First-principles data

Task: estimate the hybrid DFT (HSE06) result for sodium cyanide (space group Imm2, No. 44).
Answer: calculated direct band gap 7.11 eV

Task: estimate the PBEsol on HSE06 bands + spin-orbit coupling result for aluminium antimonide (+1.5% biaxial strain in the (001) plane).
Answer: μn (directional avg., T = 300 K) 567.8 cm² V⁻¹ s⁻¹, electron mobility at 300 K averaged over directions in the strained plane 755.0 cm² V⁻¹ s⁻¹, μe at 300 K (⊥ strained plane) 193.5 cm² V⁻¹ s⁻¹, p-type carrier mobility at 300 K (orientational average) 896.5 cm² V⁻¹ s⁻¹, mean μp within the strained plane at T = 300 K 736.6 cm² V⁻¹ s⁻¹ and μh (300 K, perpendicular to the strained plane) 1216 cm² V⁻¹ s⁻¹
As measured, unstrained AlSb (F-43m) has an electron mobility of 200 cm²/(V s) (298 K). As measured, unstrained AlSb (cubic, F-43m) has a hole mobility of 400 cm²/(V s).

Q: What does r²SCAN+U give for VOBr (space group R-3m)?
A: The enthalpy of formation is -1.82 eV/atom.

Q: What does evGW0 give for dicesium selenide (space group Fm-3m, No. 225)?
A: The calculated VBM–CBM gap is 3.66 eV.

Task: estimate the PET-OMAD-S (machine-learned potential) result for SrTl (space group Pm-3m, No. 221).
Answer: longitudinal acoustic velocity (polycrystalline average) 2.367 km s⁻¹, transverse elastic wave velocity in the polycrystal 1.215 km s⁻¹ and elastic-constant Debye temperature TD 126.8 K

Task: estimate the r²SCAN+rVV10 result for dolomite-type SrSn(BO3)2 (space group R-3).
Answer: net magnetic moment μ 0.00 μB per atom

Task: estimate the DFT (PBEsol) result for NaCl-type calcium monoselenide (at 6 GPa).
Answer: elastic stiffness c44 27.81 GPa, Voigt-Reuss-Hill Poisson ratio ν_VRH 0.264, longitudinal acoustic velocity (polycrystalline average) 5.554 km s⁻¹, transverse elastic wave velocity in the polycrystal 3.144 km s⁻¹ and elastic-constant Debye temperature TD 366.4 K

Task: estimate the RPBE result for AlBNAs (space group R3m) (-2.25% biaxial strain in the (0001) plane) (remark: doubtful: so small a gap may close between the k-points).
Answer: calculated VBM–CBM gap 0.08 eV

Q: What does r²SCAN+rVV10 give for ThOTe (space group P4/nmm) (no spin)?
A: The density ρ is 9.58 g/cm3 and the energy of cohesion is 6.84 eV/atom.
In experiments on ThOTe (PbFCl type, P4/nmm), the density is 9.72 g/cm³ (X-ray density, X-ray diffraction).

Q: What does DFT (PBEsol) give for potassium wolframate (space group C2/m, No. 12)?
A: The shortest O–X distance (X in the first shell) is 1.784 Å and the maximum distance from O to its first-shell neighbors is 1.786 Å.

Task: estimate the hybrid DFT (HSE06) result for K4(SO4)Te (space group R3m, No. 160).
Answer: calculated direct band gap 3.26 eV

Q: What does r²SCAN linear response give for PbCuO2 (space group Imma, No. 74) (transition: Néel)?
A: The Curie-Weiss temperature from linear response is -216 K, the width of the magnon spectrum calculated by linear response is 186 meV and the spin-wave velocity vsw from linear-response theory is 67.1 km s⁻¹.

Q: What does revTPSS give for SnSi5 (space group Imm2)?
A: The calculated lowest direct band-gap energy E_dir is 0.520 eV.

Q: What does PET-OMAD-S (machine-learned potential) give for PdZnF6 (space group R-3, No. 148)?
A: The isotropic shear modulus μ (Hill approximation) is 26.67 GPa, the Hill Young's modulus EH is 64.13 GPa, the elastic stiffness c11 is 60.52 GPa, the elastic stiffness c12 is 3.53 GPa, the elastic stiffness c13 is 34.86 GPa and the elastic stiffness c33 is 91.50 GPa.

Task: estimate the DFT (PBE) result for CdCS3 (space group R-3c, No. 167).
Answer: lowest ω_opt(Γ) (< 0 if imaginary) -60.15 1/cm

Task: estimate the DFT (r2SCAN) result for SrAu2Ge2 (space group P4/nmm, No. 129).
Answer: density ρ 9.68 g/cm3, energy of cohesion 3.79 eV/atom and DOS(EF) 0.354 per eV per atom
Experimentally, SrAu2Ge2 (ThCr2Si2 type, I4/mmm) has a density of 9.89 g/cm³ (X-ray density, X-ray diffraction).

Task: estimate the DFT (r2SCAN) result for antiperovskite La3AlN.
Answer: enthalpy of formation -0.89 eV/atom

Task: estimate the r²SCAN+rVV10 result for FeTe (space group I-4m2).
Answer: cell volume per atom 27.6 Å³/atom
As measured, FeTe (P63/mmc) has a volume of 17.67 Å³/atom (diffraction).

Task: estimate the hybrid DFT (HSE06) result for rock-salt boron monoarsenide.
Answer: calculated VBM–CBM gap 0.00 eV
In experiments on BAs (F-43m), the band gap is 1.8 eV (approximate value).

Task: estimate the DFT (r2SCAN) result for CsLiCo4As4 (space group P4/mmm, No. 123).
Answer: bulk modulus K 63 GPa

Q: What does DFT (PBEsol) give for PdNiSi4 (space group R-3m, No. 166)?
A: The calculated VBM–CBM gap is 0.00 eV.

Task: estimate the hybrid DFT (HSE06) result for Mg3SiSe4Cl2 (space group Pnma, No. 62).
Answer: calculated direct band gap 3.80 eV

Task: estimate the WC result for caesium auride (space group Pm-3m, No. 221) (-2.4% biaxial strain in the (110) plane).
Answer: directional harmonic mean hole mass ⟨1/mh*⟩⁻¹ 0.095 m_e

Q: What does DFT (PBEsol) give for NbMoSi4 (space group Cmmm, No. 65)?
A: The bulk modulus K is 200 GPa.

Task: estimate the r²SCAN+rVV10 result for antimony(III) sulfide (space group P21/m, No. 11).
Answer: minimum optical phonon frequency at q = 0 22 1/cm, frequency of the highest optical mode at the Γ point (LO–TO splitting included) 350 1/cm and mean wavenumber of the polar vibrational modes 55 1/cm

Q: What does r²SCAN+rVV10 give for Rb2TiOCl4 (space group P4mm, No. 99)?
A: The maximum electromechanical coupling coefficient k_t² is 21.5 %, the maximum longitudinal piezoelectric strain coefficient is 23.8 pC/N, the largest e33 over all crystal orientations is 0.62 C m⁻², the largest transverse piezoelectric stress coefficient e31,f of a film clamped in plane is 0.24 C m⁻², the largest g33 over all crystal orientations is 436.1 mV m/N and the highest thin-film figure of merit for energy harvesting (e31,f²/ε) is 1.2 GPa.

Q: What does DFT (r2SCAN) give for the B2 CoFe (110) surface (10.0 Å film)?
A: The work function is 4.93 eV.

Q: What does DFT (r2SCAN) give for NaIn (space group Fd-3m) (+2.4% biaxial strain in the (001) plane)?
A: The lowest ω_opt(Γ) (< 0 if imaginary) is 98.91 1/cm.

Q: What does DFT (r2SCAN) give for Co3Sn2 (space group R-3m, No. 166) (+4.5% biaxial strain in the (0001) plane, other dimensions held)?
A: The average DOS within approximately ±0.2 eV of the Fermi level is 0.611 states/eV per atom, the spin polarization P close to the Fermi level is -42.15 % and the highest spin moment of any atom is 1.564 Bohr magnetons.

Q: What does hybrid DFT (HSE06) give for Cu2CoAlO4 (space group P-3m1, No. 164)?
A: The calculated direct band gap is 3.31 eV.

Task: estimate the DFT (r2SCAN) result for WMo2 (space group I4/mmm, No. 139).
Answer: average DOS within approximately ±0.2 eV of the Fermi level 0.514 states/eV per atom and average Fermi velocity 7.591 10⁵ m/s

Q: What does vdW-DF-cx give for Ta6SnSb (space group Pm-3, No. 200)?
A: The average DOS within approximately ±0.4 eV of the Fermi level is 0.855 states/eV per atom.